Within r2SCAN meta-GGA, MoPt2Cu (space group P4/mmm) is found to have a volume of 14.3 Å^3/atom.

Ba₄Ag (space group Pm3̄m) was studied in r2SCAN meta-GGA, where its plasma energy equals 1.97 eV, its root-mean-square Fermi velocity equals 3.62 ×10⁵ m/s and its resistivity–mean free path product (ρλ) equals 47.9 ×10⁻¹⁶ Ω m².

C₂₀H₂₄BrNO₃ (space group P1) was studied in r²SCAN+rVV10, where its shortest C–H distance equals 1.08 Å, its shortest C–O distance equals 1.21 Å, its shortest C–N distance equals 1.31 Å, its nearest-neighbour C–C distance equals 1.34 Å and its shortest C–Br distance equals 1.90 Å.

Within PET-OMAD-S+D3(BJ) (machine-learned potential), BaMgGeSe₄ (space group P4/nbm) is found to have a Voigt–Reuss–Hill shear modulus of 9.29 GPa, a Hill Young's modulus EH of 25.05 GPa, a C11 of 48.63 GPa, a C12 of 15.48 GPa, a C13 of 15.40 GPa and a C33 of 59.33 GPa.

Within HSE06 hybrid DFT, Sc_{Mo} (5-fold site) in TlMo₂O₂Cl₇ (space group P1̄) (site fraction 1/8) (remark: doubtful: it includes the strain energy of another functional's geometry) is found to have a substitution energy of 0.02 eV.

Zn₂SnSiP₄ (space group I4̄) was studied in r2SCAN meta-GGA, where its mean Bader atomic volume of zinc equals 14.6 Å³, its mean Bader atomic volume of tin equals 21.3 Å³, its mean Bader atomic volume of silicon equals 9.0 Å³ and its mean Bader atomic volume of phosphorus equals 26.5 Å³.

Ba₄SiSb₄ (space group P4₂/nmc) was studied in HSE06 hybrid DFT, where its calculated E_gap equals 0.50 eV.

CrTi₃Sn₂(PO₄)₆ (space group R3) was studied in r²SCAN+U, where its volume dependence of the magnetic moment, ∂ln m/∂ln V equals 0.00 and its inverse volume compressibility equals 54.4 GPa.

Within r²SCAN+D3(BJ), SbOCl (space group P4/nmm) (keeping the SbOBr lattice) is found to have a strong-absorption onset (α = 10 μm⁻¹) of 3.725 eV, a 589 nm reflectivity of 19.30 %, an optical constant n at 589 nm of 2.567, an imaginary refractive index (589 nm) of 0.000, an optical constant n at 193 nm of 1.724 and an imaginary refractive index (193 nm) of 2.216.

Experiment gives SmNbO4 (C2/c) a band gap of 4.95 eV (monoclinic fergusonite, powder, UV-vis diffuse reflectance). Within HSE06 hybrid DFT, monoclinic SmNbO₄ (remark: 4f levels left out) is found to have a calculated smallest direct band-gap energy Eg,dir of 5.41 eV and a calculated Eg (with SOC) of 5.30 eV.

TmY₁₅O₂₄ (space group C2) was studied in r2SCAN meta-GGA, where its density equals 5.27 g/cc and its E_compound − E_competing phases equals 1 meV per atom.

Within r²SCAN + SOC, InAsSe (space group Pnma) (remark: The undoped crystal's own electrons and holes change the coefficient by 10 μV/K or more up to 10¹⁸ per cm³ at 900 K, and the second set's often at heavier doping and lower temperature too. Those values hang on the gap, and on giving electrons and holes the same relaxation time. r2SCAN usually makes a gap too narrow. HSE06 gives these bands a gap of 1.22 eV) is found to have a Seebeck coefficient S of the undoped material at 600 K of -470 μV K⁻¹ and a Seebeck coefficient S of the undoped material at 900 K of -346 μV K⁻¹.